When Ca4PtAg3 (Pm) is calculated with r2SCAN meta-GGA, the absorption cross section per unit volume of a small sphere in water from 400 to 700 nm is 35 μm²/μm³ and the absorption cross section per unit volume of a small sphere in water from 700 to 1350 nm is 6.6 μm²/μm³.
When Sc₅Si₃ (P6₃/mcm, no. 193) is calculated with r2SCAN meta-GGA, the G-modulus is 76 GPa and the modulus of elasticity is 180 GPa.
We ran r2SCAN+rVV10 on the (101̄2) BaPdTe surface (P6₃/mmc, no. 194) (top layer PdTe, then 2 Ba, from the bulk band edges) and found that its conduction band minimum below the vacuum level is 2.66 eV.
When Rb₂CaNpO₄ (P2/m, no. 10) is calculated with r2SCAN+U, the μ_0M is 0.25 T.
When Ag₂PdF₈ (P2₁/c, no. 14) is calculated with HSE06 hybrid DFT, the calculated smallest direct gap is 2.37 eV.
When SrCaMgSbAs (Cmc2₁, no. 36) is calculated with r2SCAN+rVV10, the abs(C_Q) for As is 42.0 MHz and the highest nuclear quadrupole resonance frequency of arsenic is 21.6 MHz.
When Sc₆AlGaSi₄ (C2/m, no. 12) (+1.6% biaxial strain in the (001) plane) is calculated with r2SCAN meta-GGA, the longest Al bond length in the first coordination shell is 2.844 Å and the lattice strain perpendicular to the (001) planes is -0.386 %.
We ran HISS on NiPtGe₄ (P2/m, no. 10) (1 + 1 superlattice) and found that its calculated bandgap energy is 0.00 eV.
We ran r2SCAN+rVV10 on C₆H₁₂N₂O₄ (P2₁, no. 4) and found that its volume per atom is 8.1 A^3/atom. Experiment gives it a volume of 8.45 Å³/atom (153 K, diffraction).
We ran r2SCAN meta-GGA on YRhSb (P6̄2m, no. 189) and found that its DOS at E_F with SOC is 0.54 per eV per atom.
When carbon substituting for oxygen in magnesium metaphosphate (C2/c, no. 15) (site 8f at 0.08 0.11 0.15) is calculated with r2SCAN with HSE06 band edges, the ZPL for capture of a valence-band hole (initial charge state -1) is 4.03 eV, the E_rel (h⁺ capture at q = -1) is 1.27 eV, the average phonon energy ⟨ħω⟩ for hole trapping at a defect of charge -1 is 89 meV, the Huang–Rhys factor S (lower bound, hole capture, q = -1) is 14.3, the classical barrier ΔE_b for non-radiative hole capture in the -1 charge state is 1.50 eV and the photoluminescence peak energy for radiative recombination of a valence-band hole with the defect in charge state -1 is 2.76 eV.
When Pb2Cd2S3Te (Cm) is calculated with r2SCAN meta-GGA (remark: doubtful: this method may have relaxed the cell to another structure than the given one), the lowest optical-branch frequency at the BZ center (negative for an imaginary mode) is 32.58 cm⁻¹.
When magnesium imide (P6/m, no. 175) is calculated with r2SCAN meta-GGA, the total (electronic + ionic) dielectric constant is 6.7.
When CuInTeO₆ (P4₂nm, no. 102) is calculated with r2SCAN meta-GGA, the CBM effective mass is 5.00 m₀.
We ran r2SCAN meta-GGA on La₈CoNi₂Ru (P2/m, no. 10) and found that its bulk resistivity times mean free path along the axis where the product is largest is 36.1 ×10⁻¹⁶ Ω m².
When Al₅P₄As (I4̄m2, no. 119) (at 2 GPa) is calculated with PBEsol+D3, the calculated bandgap energy is 1.34 eV.
When Pd₅Au₅Zn₂ (C2/m, no. 12) is calculated with r2SCAN meta-GGA, the per-atom electron population of the occupied Pd(4d) states is 9.5, the mean energy of the filled palladium 4d states measured from the Fermi level is -2.37 eV, the per-atom electron population of the occupied Au(5d) states is 9.7, the mean energy of the filled gold 5d states measured from the Fermi level is -4.32 eV, the per-atom electron population of the occupied Zn(3d) states is 10 and the mean energy of the filled zinc 3d states measured from the Fermi level is -7.37 eV.
We ran r2SCAN meta-GGA on RhTi₆S₁₂ (C2/m, no. 12) and found that its bulk resistivity times mean free path along the axis where the product is largest is 66.5 ×10⁻¹⁶ Ω m².
We ran r2SCAN meta-GGA on LaY₂Pd₉ (R3̄m, no. 166) and found that its reflectivity (450 nm) is 56 %, its reflectivity (550 nm) is 58 %, its reflectivity (633 nm) is 60 % and its reflectivity (650 nm) is 59 %.
When PtAu₂F₈ (P2₁/c, no. 14) is calculated with HSE06 hybrid DFT, the maximum magnitude of the atomic-sphere moment μ(Au) is 0.55 Bohr magnetons and the maximum magnitude of the atomic-sphere moment μ(F) is 0.13 Bohr magnetons.
We ran r2SCAN+rVV10 on sodium gadolinium sulfide (R3̄m, no. 166) and found that its G-modulus is 33 GPa and its modulus of elasticity is 82 GPa.
We ran r2SCAN+U on Cs₄Ni₃O₆ (P1̄, no. 2) and found that its electron effective mass m_n* (density of states) is 9.8 m₀, its CB effective density of states at room temperature is 7.8e+20 cm^-3, its spacing of the two lowest conduction bands in the spin channel of the CBM is 0.06 eV, its separation between E_c↑ and E_c↓ is 0.44 eV, its hole mass is 5.3 m₀ and its effective hole mass for density of states calculations is 4.6 m₀.
When rubidium hexafluorotantalate(V) (Fm3̄m, no. 225) is calculated with r2SCAN meta-GGA, the volume per atom is 26.3 A^3/atom.
We ran DFT (PBEsol) on Heusler Ru2MnSi (Fm-3m) and found that its electronic mean free path λ at room temperature weighted by contribution to the current is 3.9 nm and its magnitude of the current spin polarization is 0.0 %.
When the (10-10) surface of Pb2CdSTe2 (P-3m1) (11.3 Å film) is calculated with DFT (PBEsol), the VBM depth below vacuum is 4.48 eV.
We ran r2SCAN+U on TiV₂O₆ (Cm, no. 8) (at 600 K) and found that its κ_L is 4.5 W/(m K), its lattice thermal conductivity without isotope scattering is 4.5 W/(m K), its lattice thermal conductivity κ_L for 100 nm grains is 3.4 W/(m K), its thermal diffusivity α (lattice only) is 1.3 mm²/s, its volumetric heat capacity at constant volume is 3.46 MJ/(m³ K) and its heat-capacity-weighted relative anharmonic linewidth (% of phonon frequency) is 5.4.
When MnFe₂PdCo₂ (P4mm, no. 99) is calculated with HSE06 hybrid DFT, the total magnetic moment per atom is 2.39 Bohr magnetons per atom.
When ZrMoO₄ (I4₁/amd, no. 141) is calculated with r2SCAN+U, the stiffness coefficient c11 is 573 GPa, the stiffness coefficient c12 is 117 GPa, the stiffness coefficient c13 is 122 GPa, the stiffness coefficient c33 is 568 GPa, the stiffness coefficient c44 is 104 GPa and the stiffness coefficient c66 is 97.7 GPa.
When Ir6SiGe (I-42m) (+2.25% uniaxial strain along [001]) is calculated with PET-MAD-S 1.6 (machine-learned potential), the volume per atom is 14.1 A^3/atom.
When Sr₃PbHf₄Ge₄O₂₀ (C2, no. 5) is calculated with r2SCAN meta-GGA, the ρ is 6.63 g/cm3, the E_compound − E_competing phases is 2 meV/atom and the crystal binding energy relative to isolated atoms is 6.19 eV/atom.
We ran r2SCAN+rVV10 on Tl₂HgNpBr₆ (R3, no. 146) and found that its CBM effective mass is 28.00 m₀.
We ran HSE06 hybrid DFT on a vacancy of Mo next to interstitial H in 2H-MoS2 (P63/mmc) and found that its E(0/-1) - E_VBM is 0.37 eV, its E_CBM - E(0/-1) is 1.07 eV, its E(-1/-2) - E_VBM is 0.92 eV and its E_CBM - E(-1/-2) is 0.51 eV.